[r2SCAN+rVV10] Ru(CO)3(BF4)2·3H2O in R-3: electron eff. mass (ab plane) = 8.8 mₑ, effective mass of electrons along the crystallographic c axis = 10 mₑ
[r2SCAN+U] Ba1 Br1 Co1 O2 in Cmcm: effective mass of electrons along the crystallographic c axis = 0.85 mₑ, electron effective mass along a = 4.0 mₑ
[r2SCAN+U] Ce2 O11 Te4 in C2/c: electron effective mass at 12° from the c axis = 1.3 mₑ, electron effective mass along the b axis = 3.7 mₑ, CB effective mass me* at 12° from the a* direction = 5.2 mₑ
[DFT (r2SCAN)] B2 Ba1 O6 Zn2 in P2_12_12_1: electron effective mass along the b axis = 0.46 mₑ, electron effective mass along a = 0.48 mₑ, effective mass of electrons along the crystallographic c axis = 0.50 mₑ
[DFT (r2SCAN)] Ag1 Ca1 P1 in Pnma: effective mass of electrons along the crystallographic c axis = 0.24 mₑ, electron effective mass along the b axis = 0.27 mₑ, electron effective mass along a = 0.29 mₑ
[r2SCAN+rVV10] C8H14F2O5 in P-1: electron effective mass in a direction tilted 10 degrees from the perpendicular to the ab plane = 2.2 mₑ, conduction-band effective mass at 10° to the b direction = 5.4 mₑ, electron mass 9° off the a-axis = 9.5 mₑ
[DFT (r2SCAN)] K2 S6 Ti1 U1 in Cm: effective mass mn* for electrons 4° away from [10−1] = 1.7 mₑ, electron effective mass along the b axis = 2.1 mₑ, effective mass mn* for electrons 22° away from [101] = 2.8 mₑ
[r2SCAN+rVV10] Ag2 Ba2 Se2 Te1 in C2/m: electron effective mass m* parallel to the reciprocal axis a* = 0.23 mₑ, electron effective mass along the b axis = 0.25 mₑ, effective mass of electrons along the crystallographic c axis = 0.37 mₑ
[r2SCAN+rVV10] yttrium(III) telluride in Fddd: electron effective mass along a = 0.34 mₑ, effective mass of electrons along the crystallographic c axis = 0.35 mₑ, electron effective mass along the b axis = 0.35 mₑ
[r2SCAN+rVV10] Au1 Br4 Tl2 in P4/mmm: electron eff. mass (ab plane) = 1.3 mₑ
[r2SCAN+U] Fe1 Ga2 Ge1 O6 in C2/c: effective mass mn* for electrons 2° away from [10−1] = 0.29 mₑ, electron effective mass in a direction tilted 29 degrees from the perpendicular to the ab plane = 0.30 mₑ, electron effective mass along the b axis = 0.31 mₑ
[r2SCAN+rVV10] Ce1 Te3 Tl1 Zn1 in Cmcm: electron effective mass along a = 7.1 mₑ, effective mass of electrons along the crystallographic c axis = 19 mₑ, electron effective mass along the b axis = 23 mₑ
[r2SCAN+U] holmium chromate in I4_122: electron eff. mass (ab plane) = 6.8 mₑ, effective mass of electrons along the crystallographic c axis = 2.2 mₑ
[r2SCAN+rVV10] Au2 S3 Si1 in Cmc2_1: electron effective mass along a = 0.30 mₑ, electron effective mass along the b axis = 0.44 mₑ, effective mass of electrons along the crystallographic c axis = 1.4 mₑ
[r2SCAN+rVV10] C17H14Cl2O4 in P-1: electron mass 20° off the a-axis = 2.8 mₑ, conduction-band effective mass at 15° to the b direction = 9.5 mₑ
[r2SCAN+rVV10] Br5 Cs2 I1 Ti1 in I4mm: electron eff. mass (ab plane) = 3.6 mₑ, effective mass of electrons along the crystallographic c axis = 2.2 mₑ
[r2SCAN+rVV10] P1 S1 Sc1 Se3 in P-1: conduction-band effective mass at 20° to the b direction = 0.66 mₑ, CB effective mass me* at 22° from the a* direction = 0.69 mₑ, electron effective mass in a direction tilted 11 degrees from the perpendicular to the ab plane = 4.4 mₑ
[r2SCAN+rVV10] Na3 Sc2 Te6 U1 in C2/m: electron effective mass along the b axis = 0.54 mₑ, electron mass 8° off the a-axis = 0.55 mₑ, electron effective mass in a direction tilted 8 degrees from the perpendicular to the ab plane = 0.91 mₑ
[r2SCAN+rVV10] Gd1 P1 S1 Se3 in P-1: effective mass mn* for electrons 23° away from [110] = 0.68 mₑ, effective mass mn* for electrons 27° away from [1−1−1] = 0.87 mₑ, electron effective mass at 23° from the c axis = 2.4 mₑ
[r2SCAN+U] Cu1 Fe1 La1 O6 in P1: effective mass mn* for electrons 16° away from [1−1−1] = 10 mₑ
[r2SCAN+rVV10] C7H13Cl2N3OPt in P-1: effective mass mn* for electrons 21° away from [101] = 2.8 mₑ, effective mass mn* for electrons 2° away from [10−1] = 5.3 mₑ
[r2SCAN+rVV10] chalcopyrite silver gallium telluride: electron eff. mass (ab plane) = 0.097 mₑ, effective mass of electrons along the crystallographic c axis = 0.085 mₑ
[r2SCAN+U] Ca3 O14 Si4 Ti2 in C2/c: effective mass of electrons along the crystallographic c axis = 2.0 mₑ, electron effective mass along the b axis = 21 mₑ
[DFT (r2SCAN)] Ca2 Li2 O7 Si2 in P6_122: electron eff. mass (ab plane) = 0.55 mₑ, effective mass of electrons along the crystallographic c axis = 0.51 mₑ
[r2SCAN+rVV10] 3R-MoSe2 in R3m: electron eff. mass (ab plane) = 0.73 mₑ, effective mass of electrons along the crystallographic c axis = 0.58 mₑ [measured: MoSe2 (1H monolayer, P63/mmc): electron mass 0.8 m_e (monolayer, temperature dependence of Shubnikov-de Haas oscillation amplitude)]
[r2SCAN+rVV10] Br8 In2 Rb1 Ta1 in P2/m: electron effective mass in a direction tilted 10 degrees from the perpendicular to the ab plane = 0.73 mₑ, electron mass 10° off the a-axis = 2.4 mₑ, electron effective mass along the b axis = 4.7 mₑ
[DFT (r2SCAN)] As2 Mo2 O12 Sr1 in P2_1/c: electron mass 16° off the a-axis = 1.5 mₑ, electron effective mass in a direction tilted 16 degrees from the perpendicular to the ab plane = 5.2 mₑ, electron effective mass along the b axis = 8.1 mₑ
[DFT (r2SCAN)] BaVS3 in Pnma: effective mass of electrons along the crystallographic c axis = 1.8 mₑ, electron effective mass along a = 2.5 mₑ, electron effective mass along the b axis = 3.6 mₑ
[r2SCAN+rVV10] Cs2 H2 Se1 Te1 in Pm: effective mass mn* for electrons 18° away from [101] = 0.44 mₑ, effective mass mn* for electrons 8° away from [10−1] = 0.79 mₑ, electron effective mass along the b axis = 2.0 mₑ
[r2SCAN+rVV10] cadmium selenide in P6_3/m: electron eff. mass (ab plane) = 0.17 mₑ, effective mass of electrons along the crystallographic c axis = 0.13 mₑ [measured: CdSe (wurtzite, P63mc): electron mass 0.13 m_e (in the basal plane, exciton Zeeman spectra), electron mass 0.13 m_e (along c)]
[DFT (r2SCAN)] RbBiF6 in P42/mcm: electron eff. mass (ab plane) = 1.5 mₑ, effective mass of electrons along the crystallographic c axis = 1.8 mₑ
[DFT (r2SCAN)] Ca3 F3 Se1 in R-3: electron eff. mass (ab plane) = 1.5 mₑ, effective mass of electrons along the crystallographic c axis = 4.5 mₑ